compound & symmetry & system & measured & method & remark & result \\
\hline
hexagonal MnFe$_5$ & P6/mmm, No. 191 & double counting: fixed, bands: r2scan, kelvin: 600 & - & r2SCAN+DMFT at 600 K with a fixed double counting, paramagnetic & - & E$_g$ (DMFT, paramagnetic) 0.0 eV; largest long-lived local moment along one axis in paramagnetic DMFT 3.89 Bohr magnetons; largest unscreened (instantaneous) local moment along one axis within DMFT 3.99 Bohr magnetons \\
orthorhombic Fe$_4$CoPd$_6$Pt$_7$ & Pmm2, No. 25 & double counting: fixed, kelvin: 600 & - & r2SCAN+DMFT at 600 K with a fixed double counting, paramagnetic & - & E$_g$ (DMFT, paramagnetic) 0.0 eV; largest long-lived local moment along one axis in paramagnetic DMFT 2.85 Bohr magnetons; largest unscreened (instantaneous) local moment along one axis within DMFT 3.01 Bohr magnetons \\
mu-Ta$_7$Fe$_6$ & - & - & - & r2SCAN+DMFT at 600 K with a fixed double counting, paramagnetic & - & E$_g$ (DMFT, paramagnetic) 0.0 eV; largest unscreened (instantaneous) local moment along one axis within DMFT 1.90 Bohr magnetons; largest long-lived local moment along one axis in paramagnetic DMFT 0.71 Bohr magnetons \\
LiBeSc5V2N8 & P3m1 & double counting: fixed, bands: r2scan, kelvin: 600 & - & r2SCAN+DMFT at 600 K with a fixed double counting, paramagnetic & - & E$_g$ (DMFT, paramagnetic) 0.0 eV; largest long-lived local moment along one axis in paramagnetic DMFT 1.15 Bohr magnetons; largest unscreened (instantaneous) local moment along one axis within DMFT 2.02 Bohr magnetons \\
hexagonal Mn$_6$Si$_2$B & P$\bar{6}$2m, No. 189 & double counting: fixed, kelvin: 600 & - & r2SCAN+DMFT at 600 K with a fixed double counting, paramagnetic & - & E$_g$ (DMFT, paramagnetic) 0.0 eV; largest unscreened (instantaneous) local moment along one axis within DMFT 2.76 Bohr magnetons \\
Co3Ni4Pt & Amm2 & - & - & r2SCAN+DMFT at 600 K with a fixed double counting, paramagnetic & - & E$_g$ (DMFT, paramagnetic) 0.0 eV; largest unscreened (instantaneous) local moment along one axis within DMFT 1.71 Bohr magnetons; largest long-lived local moment along one axis in paramagnetic DMFT 1.13 Bohr magnetons \\
orthorhombic CrCoP & Pnma, No. 62 & double counting: fixed, bands: r2scan, kelvin: 600 & - & r2SCAN+DMFT at 600 K with a fixed double counting, paramagnetic & - & E$_g$ (DMFT, paramagnetic) 0.0 eV; long-lived local magnetic moment (DMFT) 1.80 Bohr magnetons; instantaneous local moment from dynamical mean-field theory 2.62 Bohr magnetons \\
tetragonal SmRh$_2$Ge$_2$ & I4/mmm, No. 139 & - & - & PBEsol+DMFT at 600 K with a fixed double counting, paramagnetic & 4f levels left out; 4f moments left out & E$_g$ (DMFT, paramagnetic) 0.0 eV; m*/m$_{band}$ (DMFT) 1.07; DMFT Sommerfeld coefficient per mole of formula units 7.8 mJ/(mol K²); instantaneous local moment from dynamical mean-field theory 1.202 Bohr magnetons; long-lived local magnetic moment (DMFT) 0.06 Bohr magnetons \\
monoclinic RbCr$_3$S$_5$ & C2/m, No. 12 & - & - & PBEsol+DMFT at 600 K with a fixed double counting, paramagnetic & - & E$_g$ (DMFT, paramagnetic) 0.9 eV; largest unscreened (instantaneous) local moment along one axis within DMFT 3.33 Bohr magnetons; long-lived local magnetic moment (DMFT) 3.11 Bohr magnetons \\
hexagonal Ru$_3$Pt & P$\bar{6}$m2, No. 187 & - & - & PBEsol+DMFT at 600 K with a fixed double counting, paramagnetic & - & E$_g$ (DMFT, paramagnetic) 0.0 eV; m*/m$_{band}$ (DMFT) 1.12; DMFT Sommerfeld coefficient per mole of formula units 8.3 mJ/(mol K²); instantaneous local moment from dynamical mean-field theory 1.589 Bohr magnetons; long-lived local magnetic moment (DMFT) 0.10 Bohr magnetons \\
monoclinic Tb$_2$Cr$_2$C$_3$ & C2/m, No. 12 & j: 0.48, double counting: fixed, bands: r2scan, kelvin: 600 & - & r2SCAN+DMFT at 600 K with J = 0.48 eV and a fixed double counting, paramagnetic & 4f levels left out; 4f moments left out & E$_g$ (DMFT, paramagnetic) 0.0 eV; m*/m$_{band}$ (DMFT) 1.16; DMFT Sommerfeld coefficient per mole of formula units 11.5 mJ/(mol K²); largest long-lived local moment along one axis in paramagnetic DMFT 0.17 Bohr magnetons; largest unscreened (instantaneous) local moment along one axis within DMFT 1.771 Bohr magnetons \\
Ti4CrMnInSb & Pmm2 & double counting: fixed, bands: pbesol, kelvin: 600 & - & PBEsol+DMFT at 600 K with a fixed double counting, paramagnetic & - & E$_g$ (DMFT, paramagnetic) 0.0 eV; m*/m$_{band}$ (DMFT) 1.89; DMFT Sommerfeld coefficient per mole of formula units 47.0 mJ/(mol K²); long-lived local magnetic moment (DMFT) 1.71 Bohr magnetons; instantaneous local moment from dynamical mean-field theory 2.77 Bohr magnetons \\
cubic Fe$_2$CoPd & Fm$\bar{3}$m, No. 225 & double counting: fixed, bands: r2scan, kelvin: 600 & - & r2SCAN+DMFT at 600 K with a fixed double counting, paramagnetic & - & E$_g$ (DMFT, paramagnetic) 0.0 eV; largest long-lived local moment along one axis in paramagnetic DMFT 2.66 Bohr magnetons; largest unscreened (instantaneous) local moment along one axis within DMFT 2.84 Bohr magnetons \\
orthorhombic MnGa$_4$ & Pnnm, No. 58 & double counting: following, bands: pbesol, kelvin: 600 & MnGa4 (Im-3m): band gap = 0 eV (a metal, no gap) & PBEsol+DMFT at 600 K, paramagnetic & - & E$_g$ (DMFT, paramagnetic) 0.0 eV; largest long-lived local moment along one axis in paramagnetic DMFT 4.38 Bohr magnetons; largest unscreened (instantaneous) local moment along one axis within DMFT 4.462 Bohr magnetons \\
hexagonal Ti$_4$Cr$_2$AlC$_5$ & P6$_3$/mmc, No. 194 & double counting: fixed, bands: r2scan, kelvin: 600 & - & r2SCAN+DMFT at 600 K with a fixed double counting, paramagnetic & - & E$_g$ (DMFT, paramagnetic) 0.0 eV; m*/m$_{band}$ (DMFT) 1.48; DMFT Sommerfeld coefficient per mole of formula units 18.0 mJ/(mol K²); largest long-lived local moment along one axis in paramagnetic DMFT 0.55 Bohr magnetons; largest unscreened (instantaneous) local moment along one axis within DMFT 1.97 Bohr magnetons \\
tetragonal Ti$_2$NbZn & I4/mmm, No. 139 & - & - & PBEsol+DMFT at 600 K with a fixed double counting, paramagnetic & - & E$_g$ (DMFT, paramagnetic) 0.0 eV; m*/m$_{band}$ (DMFT) 1.19; DMFT Sommerfeld coefficient per mole of formula units 13.5 mJ/(mol K²); largest unscreened (instantaneous) local moment along one axis within DMFT 1.76 Bohr magnetons; largest long-lived local moment along one axis in paramagnetic DMFT 0.20 Bohr magnetons \\
cubic Nb$_3$Cr$_3$C & Fd$\bar{3}$m, No. 227 & - & - & PBEsol+DMFT at 600 K with a fixed double counting, paramagnetic & - & E$_g$ (DMFT, paramagnetic) 0.0 eV; m*/m$_{band}$ (DMFT) 1.19; DMFT Sommerfeld coefficient per mole of formula units 4.6 mJ/(mol K²); largest unscreened (instantaneous) local moment along one axis within DMFT 2.06 Bohr magnetons; largest long-lived local moment along one axis in paramagnetic DMFT 0.23 Bohr magnetons \\
Er3Fe2Si3 & Cmcm & - & - & r2SCAN+DMFT at 600 K with a fixed double counting, paramagnetic & 4f levels left out; 4f moments left out & E$_g$ (DMFT, paramagnetic) 0.0 eV; m*/m$_{band}$ (DMFT) 1.37; DMFT Sommerfeld coefficient per mole of formula units 12.9 mJ/(mol K²); largest unscreened (instantaneous) local moment along one axis within DMFT 1.82 Bohr magnetons; largest long-lived local moment along one axis in paramagnetic DMFT 0.38 Bohr magnetons \\
SrLaFe4Si4 & P4/mmm & double counting: fixed, bands: pbesol, kelvin: 600 & - & PBEsol+DMFT at 600 K with a fixed double counting, paramagnetic & - & E$_g$ (DMFT, paramagnetic) 0.0 eV; m*/m$_{band}$ (DMFT) 1.90; DMFT Sommerfeld coefficient per mole of formula units 59.8 mJ/(mol K²); largest long-lived local moment along one axis in paramagnetic DMFT 0.81 Bohr magnetons; largest unscreened (instantaneous) local moment along one axis within DMFT 1.93 Bohr magnetons \\
LiScMg2Cr4Si4 & P4mm & double counting: fixed, bands: r2scan, kelvin: 600 & - & r2SCAN+DMFT at 600 K with a fixed double counting, paramagnetic & - & E$_g$ (DMFT, paramagnetic) 0.0 eV \\
FeCuAl & P4/nmm & - & - & PBEsol+DMFT at 600 K with a fixed double counting, paramagnetic & - & E$_g$ (DMFT, paramagnetic) 0.0 eV; m*/m$_{band}$ (DMFT) 3.03; DMFT Sommerfeld coefficient per mole of formula units 30.7 mJ/(mol K²); largest unscreened (instantaneous) local moment along one axis within DMFT 2.10 Bohr magnetons; long-lived local magnetic moment (DMFT) 1.31 Bohr magnetons \\
cubic Ti$_3$MnO & Pm$\bar{3}$m, No. 221 & - & - & PBEsol+DMFT at 600 K with a fixed double counting, paramagnetic & - & E$_g$ (DMFT, paramagnetic) 0.0 eV; instantaneous local moment from dynamical mean-field theory 3.26 Bohr magnetons; long-lived local magnetic moment (DMFT) 2.87 Bohr magnetons \\
orthorhombic V$_6$Mo$_5$Ir & Immm, No. 71 & - & - & PBEsol+DMFT at 600 K with a fixed double counting, paramagnetic & - & E$_g$ (DMFT, paramagnetic) 0.0 eV; m*/m$_{band}$ (DMFT) 1.14; DMFT Sommerfeld coefficient per mole of formula units 17.4 mJ/(mol K²); largest unscreened (instantaneous) local moment along one axis within DMFT 1.80 Bohr magnetons; largest long-lived local moment along one axis in paramagnetic DMFT 0.10 Bohr magnetons \\
tetragonal Mg$_7$Mn$_4$AlH$_{24}$ & P$\bar{4}$2m, No. 111 & double counting: fixed, bands: r2scan, kelvin: 600 & - & r2SCAN+DMFT at 600 K with a fixed double counting, paramagnetic & - & E$_g$ (DMFT, paramagnetic) 0.0 eV; largest long-lived local moment along one axis in paramagnetic DMFT 0.68 Bohr magnetons; largest unscreened (instantaneous) local moment along one axis within DMFT 1.63 Bohr magnetons \\
MnAl3C3 & R3m & double counting: fixed, bands: r2scan, kelvin: 600 & - & r2SCAN+DMFT at 600 K with a fixed double counting, paramagnetic & - & E$_g$ (DMFT, paramagnetic) 0.0 eV; largest long-lived local moment along one axis in paramagnetic DMFT 1.22 Bohr magnetons; largest unscreened (instantaneous) local moment along one axis within DMFT 2.19 Bohr magnetons \\
monoclinic Ac$_5$Rh$_2$ & C2/c, No. 15 & - & - & r2SCAN+DMFT at 600 K with a fixed double counting, paramagnetic & - & E$_g$ (DMFT, paramagnetic) 0.0 eV; m*/m$_{band}$ (DMFT) 1.00; DMFT Sommerfeld coefficient per mole of formula units 17.9 mJ/(mol K²); largest unscreened (instantaneous) local moment along one axis within DMFT 1.11 Bohr magnetons; largest long-lived local moment along one axis in paramagnetic DMFT 0.00 Bohr magnetons \\
Sr2RuNbO6 & I4/m & u: 3.0, j: 0.1, double counting: following, bands: pbesol, kelvin: 600 & - & PBEsol+DMFT at 600 K with U = 3 eV and J = 0.1 eV, paramagnetic & - & E$_g$ (DMFT, paramagnetic) 0.0 eV; m*/m$_{band}$ (DMFT) 2.15; DMFT Sommerfeld coefficient per mole of formula units 34.8 mJ/(mol K²); largest long-lived local moment along one axis in paramagnetic DMFT 0.66 Bohr magnetons; largest unscreened (instantaneous) local moment along one axis within DMFT 1.34 Bohr magnetons \\
tetragonal BaYCuFeO$_5$ & P4mm, No. 99 & double counting: fixed, kelvin: 600 & - & PBEsol+DMFT at 600 K with a fixed double counting, paramagnetic & - & E$_g$ (DMFT, paramagnetic) 0.0 eV; largest long-lived local moment along one axis in paramagnetic DMFT 3.98 Bohr magnetons; largest unscreened (instantaneous) local moment along one axis within DMFT 4.05 Bohr magnetons \\